CuAlTeS [Cc, #9]
functional: DFT-r2SCAN
static relative permittivity: 9.5

Ca3PdZn3 [C2/m, #12]
functional: DFT-r2SCAN
principal component of the electric field gradient at the palladium site: -3.20 ×10²¹ V/m²
Pd-site field-gradient asymmetry parameter: 0.31
size of the Pd NMR quadrupolar coupling CQ: 51.0 MHz
highest pure quadrupole resonance frequency of palladium: 15.0 MHz

cobalt(II) oxide (CoO) [P42/mmc, #131]
functional: DFT-PBEsol
V/N: 9.2 Å^3/atom
experiment: CoO (Fm-3m): volume = 9.65 Å³/atom (diffraction)

monolayer BiOI on TiTe2
functional: r2SCAN+rVV10 with HSE06 band edges
remark: this method failed a lab check: a barrier's change between two contacts, against spectra
p-type SBH: 1.841 eV

Suzuki-type Na6MnCl8
functional: r2SCAN+U
principal component of the electric field gradient at the sodium site: 0.23 ×10²¹ V/m²
Na-site field-gradient asymmetry parameter: 0.55
size of the Na NMR quadrupolar coupling CQ: 0.568 MHz
highest pure quadrupole resonance frequency of sodium: 0.298 MHz
principal component of the electric field gradient at the manganese site: 0.00 ×10²¹ V/m²

K2AuPO4 [P21/m, #11]
functional: DFT-r2SCAN
mean net atomic charge of K from Bader analysis: 0.87 e
mean net atomic charge of Au from Bader analysis: 0.40 e
mean net atomic charge of P from Bader analysis: 3.83 e
mean net atomic charge of O from Bader analysis: -1.49 e

BaCdAsF [P4/nmm, #129]
functional: HSE06 with spin–orbit coupling
intrinsic Seebeck coefficient at 900 K: -346 μV/K

Ti6IrBi2 [P-62m, #189]
functional: DFT-r2SCAN
maximum spin moment within an atomic sphere: 0.74 Bohr magnetons

Y2CuIn [Fm-3m, #225]
functional: DFT-PBEsol
minimum optical phonon frequency ω_min at the Γ point (imaginary modes negative): 41.74 cm^-1

junction between β-Al0.25In0.5Ga1.25O3 and β-Ga1.75Al0.25O3, pseudomorphic on β-Al0.75In0.5Ga0.75O3(010)
functional: a dielectric-dependent hybrid with spin–orbit coupling
conduction band offset of the second layer with respect to the first layer: 0.428 eV
calculated bandgap of the first layer: 4.56 eV
calculated bandgap of the second layer: 5.06 eV

(110) CoAl7Si8O28 surface [P1, #1]
functional: DFT-r2SCAN
surface energy per unit area: 1.32 J m-2

W2ZnO4 [Fd-3m, #227], -2.25% isotropic strain within the (111) plane
functional: DFT-r2SCAN
lattice constant a: 8.520 Å
crystallographic density Dx: 10.71 g cm⁻³
⟨dNN⟩: 1.936 Å
min. W–1NN distance: 2.109 Å
distance from tungsten to the furthest atom in its first coordination sphere: 2.123 Å
lattice strain perpendicular to the (111) planes: 4.242 %

Ag2ZnCl4 [I-42m, #121]
functional: DFT-r2SCAN
E_form: -0.93 eV per atom

half-Heusler LiAlSi, temperature: 600 K
functional: DFT-r2SCAN
phonon frequency below which 50% of the heat is carried: 135 cm^-1
phonon frequency below which 90% of the heat is carried: 245 cm^-1

ordered YNi2As1.5P0.5 [P-4m2, #115]
functional: DFT-r2SCAN
remark: metallic, and in good metals electrons carry most of the heat
ratio of bulk to shear moduli (K/G): 2.58
longitudinal sound velocity vL: 5.39 km s⁻¹
transverse sound velocity: 2.73 km s⁻¹
mean sound velocity vm: 3.06 km s⁻¹
Debye temperature: 365 K
minimum lattice thermal conductivity κ_min: 0.97 W m⁻¹ K⁻¹

Ca2BiTaO6 [Cmc21, #36], temperature: 300 K
functional: DFT-r2SCAN
lattice thermal conductivity (κl) along [100]: 1.1 W m⁻¹ K⁻¹
b-axis lattice thermal conductivity: 0.83 W m⁻¹ K⁻¹
LTC along the c-axis: 1.5 W m⁻¹ K⁻¹